Calculated properties

- spinel tin nitride(100) surface (space group Fd-3m, cubic), terminated by a half-occupied layer of Sn, with 2 N beneath, from the bulk band edges: r²SCAN surface IP 5.66 eV [expt.: Sn3N4 (Fd-3m): surface ionisation energy 5.9 eV (film)]
- Ag2In2SiS6(010) surface (space group Cc, monoclinic), terminated by S (out of SiS4), with SiS3 (out of SiS4) and Ag beneath, from the bulk band edges: HSE06 surface IP 6.87 eV
- AgSb2BiSe6, 2D sheet: AM05 (remark: doubtful) IP 5.24 eV
- Sr3Fe2O5(101) surface (space group Immm, orthorhombic), terminated by a half-occupied layer of O, with FeO, O and Sr beneath, from the bulk band edges: r2SCAN+U surface IP 4.19 eV
- AgCd2GaSe4(010) surface (space group Cm, monoclinic), 6.3 Å thin film: PBEsol+D3(BJ) surface IP 5.28 eV
- Mg2HgSe3(010) surface (space group Cc, monoclinic), 19.1 Å thin film: rev-vdW-DF2 surface IP 6.12 eV
- LaSeCl (space group Pnma), (101) surface, ending in Cl over La, from the bulk band edges: HSE06 surface IP 6.03 eV
- cubic calcium titanate(100) surface, CaO-terminated, with TiO2 beneath, from the bulk band edges: r²SCAN surface IP 4.64 eV
- NaBeB3O6(010) surface (space group Pna21, orthorhombic), O-terminated, with Be beneath, from the bulk band edges: HSE06 surface IP 8.49 eV
- Cs2CeCl6 (space group P-3m1), (10-10) surface, ending in CsCl over 2 Cl, from the bulk band edges: r2SCAN+rVV10 surface IP 6.81 eV
- Ga4SnSb2Se (space group I-42m), (101) surface, ending in half a plane of Se over Ga, from the bulk band edges: r2SCAN+rVV10 surface IP 4.89 eV
- NaH2AsO4·H2O(10-1) surface (space group P21/m, monoclinic), O-terminated, with H and H beneath, from the bulk band edges: r2SCAN+rVV10 surface IP 8.12 eV
- Cs3AlGe2O7 (space group C2/c), (061) surface, ending in half a plane of O over AlO (out of CsAlGe2O2), Cs, CsGe2O (out of CsAlGe2O2), half a plane of O and CsO, from the bulk band edges: r²SCAN surface IP 5.59 eV
- Ti3TaO8(001) surface (space group P2, monoclinic), terminated by 2 O, with Ti and Ta beneath, from the bulk band edges: r²SCAN surface IP 4.34 eV
- GaGeS(0001) surface (space group R-3m, rhombohedral): r2SCAN+rVV10 surface IP 4.95 eV
- orthorhombic germanium monosulfide(100) surface (space group Pnma, orthorhombic): r2SCAN+rVV10 surface IP 5.07 eV [expt.: GeS (orthorhombic (GeS-type, Pnma)): surface ionisation energy 5.7 eV (photoemission)]
- VNICl3 (space group P-1, triclinic), 2D sheet, layer number N = 1: LDA surface IP 6.75 eV
- EuAsO4 (space group I41/amd), (100) surface, ending in O over EuAsO2, from the bulk band edges: HSE06 surface IP 8.98 eV
- AgGaTeS(221) surface (space group Cc, monoclinic), AgGa2Te2S-terminated, with S beneath, from the bulk band edges: HSE06 surface IP 5.86 eV
- Ge7Si25(-212) surface (space group P1, triclinic), Ge2Si14-terminated, with Ge5Si11 beneath, from the bulk band edges: r²SCAN surface IP 5.03 eV
- cesium lead carbonate fluoride (CsPb(CO3)F) (space group P-6m2, hexagonal), (0001) surface plane, PbCO3-terminated, with CsF beneath, from the bulk band edges: r²SCAN surface IP 6.23 eV
- Ca6ZrSe8(100) surface (space group Fm-3m, cubic), Se-terminated, with Ca4Se2 beneath, from the bulk band edges: r2SCAN+rVV10 surface IP 5.11 eV
- CaGeSiO5(100) surface (space group C2/c, monoclinic), O-terminated, with O and CaGeSiO beneath, from the bulk band edges: HSE06 surface IP 8.12 eV
- Ti2Pt2AlSb(001) surface (space group I-42d, tetragonal), Ti2AlSb-terminated, with 2 Pt beneath, from the bulk band edges: HSE06 surface IP 4.71 eV
- HgCdSe2(010) surface (space group Pmn21, orthorhombic), HgSe-terminated, with HgSe beneath, from the bulk band edges: HSE06 surface IP 5.94 eV
- Pb2SnS3, (100) slab, thickness ≈ 8 Å, indexed as {110} in the underlying cubic cell, Hg substituted for the outermost Pb: vdW-DF3-opt1 IP 5.28 eV
- CaP (space group P-62m), (10-10) surface, ending in Ca over 2 P, Ca and Ca2P2, from the bulk band edges: HSE06 surface IP 3.37 eV
- OsSbTe(100) surface (space group P21/c, monoclinic), 12.1 Å thin film: LDA surface IP 4.95 eV
- Ga4BNP4 (space group Cm), (010) surface, 3.6 Å film: HSE03 surface IP 5.92 eV
- CsHIF7(010) surface (space group P-1, triclinic), 15.5 Å thin film: HSEsol+SOC surface IP 9.26 eV
- LiZnAsO4(100) surface (space group I-4, tetragonal): r2SCAN+rVV10 surface IP 8.13 eV
- Cu2In2Se3S(110) surface (space group C2, monoclinic), S-terminated, with In beneath, from the bulk band edges: HSE06 surface IP 5.87 eV